DFT results

We ran r2SCAN on Bi2CaO6Pd(01-12) in R3 (outermost layer 2 O, subsurface Ca, from the bulk band edges) and found that its VBM depth below vacuum is 4.1 eV. We ran HSE06 on Se5Te(20-1) in C2 (outermost layer half a layer of Te, subsurface Se, from the bulk band edges) and found that its VBM depth below vacuum is 5.3 eV. When AlGa3N4(010) in Cm (6.3 Å film) is calculated with PBE0@PBE, the VBM depth below vacuum is 7.1 eV. We ran HSE06 on the (01-12) surface of Zn2SeS in P3m1 (ending in half a plane of Zn over S, from the bulk band edges) and found that its VBM depth below vacuum is 6.3 eV. When magnesium gallium selenide(0001) in R-3m is calculated with r2SCAN+rVV10, the VBM depth below vacuum is 5.3 eV. We ran HSE06 on F6HfPd(10-11) in R-3 (outermost layer half a layer of Pd, subsurface F, from the bulk band edges) and found that its VBM depth below vacuum is 9.6 eV. We ran TASK on a sheet of Ga6Te5Se in Cm (2 layers) (remark: doubtful) and found that its VBM depth below vacuum is 5.1 eV. When MgO3V(101) in Cmcm (outermost layer MgO3V, subsurface MgO3V, from the bulk band edges) is calculated with HSE06, the VBM depth below vacuum is 6.1 eV. When Pb4Se5Sn(100) in C2/m (6.2 Å film) is calculated with HSE12, the VBM depth below vacuum is 4.8 eV. We ran LAK on BGeNaO4(100) in I-4 (12.1 Å film) and found that its VBM depth below vacuum is 6.7 eV. We ran r2SCAN+rVV10 on the (100) surface of BiSeBr in Pnma (ending in Se over Bi, from the bulk band edges) and found that its VBM depth below vacuum is 5.8 eV. We ran r2SCAN+rVV10 on ottemannite ditin trisulfide(001) and found that its VBM depth below vacuum is 5.5 eV. As measured, Sn2S3 (Pnma) has a surface ionisation energy of 4.66 eV (single crystal, XPS valence band edge and secondary electron cutoff). When wurtz-stannite AgCd2GaS4(010) (outermost layer Cd2S2, subsurface GaS, from the bulk band edges) is calculated with HSE06, the VBM depth below vacuum is 6.6 eV. We ran r2SCAN on calcium zinc oxysulfide(10-10) in P63mc and found that its VBM depth below vacuum is 5.4 eV. We ran r2SCAN+U on the (10-11) surface of Ba3NiNb2O9 in P-3m1 (ending in half a plane of NiO2 over BaO, from the bulk band edges) and found that its VBM depth below vacuum is 5.6 eV. When dialuminium titanium pentaoxide(010) in Cmc21 (outermost layer O (out of AlO2), subsurface Ti, O, O, Al, AlO (out of AlO2) and 2 O, from the bulk band edges) is calculated with HSE06, the VBM depth below vacuum is 10.4 eV. We ran HSE06 on CuPt-ordered GaInP2(11-20) in R3m (outermost layer GaInP2, subsurface GaInP2, from the bulk band edges) and found that its VBM depth below vacuum is 5.5 eV. We ran r2SCAN on the (100) surface of AlN in Fm-3m and found that its VBM depth below vacuum is 4.9 eV. Measurements on AlN (P63mc) find a surface ionisation energy of 9.5 eV (air-exposed epitaxial film, unchanged after sputter and anneal, synchrotron ARUPS). We ran HSE06 on α-manganese(II) molybdate(001) (outermost layer 2 O, subsurface Mn, from the bulk band edges) and found that its VBM depth below vacuum is 7.0 eV. When AlCa2MoO6(10-1) in P21/c (outermost layer 2 O, subsurface O, from the bulk band edges) is calculated with r2SCAN+U, the VBM depth below vacuum is 5.0 eV. When the (100) surface of HfVO4 in I41md (ending in O over O and Hf2V2O4, from the bulk band edges) is calculated with r2SCAN+U, the VBM depth below vacuum is 6.0 eV. We ran r2SCAN on BiO6SbZn2(11-20) in R3 (outermost layer 2 O, subsurface O and BiZn2Sb, from the bulk band edges) and found that its VBM depth below vacuum is 6.8 eV. We ran r2SCAN on Be2GeO7Y2(100) in P-421m (outermost layer O, subsurface Y, from the bulk band edges) and found that its VBM depth below vacuum is 6.5 eV. We ran HSE06 on tristrontium tungstate(10-1) in P21/c (outermost layer O, subsurface O, O and Sr, from the bulk band edges) and found that its VBM depth below vacuum is 6.7 eV. We ran r2SCAN+U+rVV10 on the (11-1) surface of CoPO3F·3H2O in P-1 (ending in 2 H over half a plane of O, half a plane of O and PO2FH2, from the bulk band edges) and found that its VBM depth below vacuum is 6.0 eV. When LaLiO4Pt2(100) in P42/mmc is calculated with r2SCAN, the VBM depth below vacuum is 1.5 eV. When the (11-20) surface of Al5C3N in P63mc (ending in Al5C3N over Al5C3N, from the bulk band edges) is calculated with r2SCAN, the VBM depth below vacuum is 4.4 eV. We ran LDA on P incorporated on the S sublattice (PS) (next to 1 Hf and 2 Sn) in a sheet of HfS4Sn (12.5% P) (remark: doubtful) and found that its VBM depth below vacuum is 6.5 eV. We ran HSE06 on As2BaCa(11-20) in P-6m2 (14.2 Å film) and found that its VBM depth below vacuum is 2.9 eV. We ran r2SCAN on ClPSSeZn4(010) in Pc and found that its VBM depth below vacuum is 5.8 eV. When orthorhombic silver indium disulfide(010) (outermost layer AgInS2, subsurface AgInS2, from the bulk band edges) is calculated with HSE06, the VBM depth below vacuum is 6.4 eV. We ran r2SCAN on Ga2O4Sn(100) in Ama2 and found that its VBM depth below vacuum is 6.7 eV.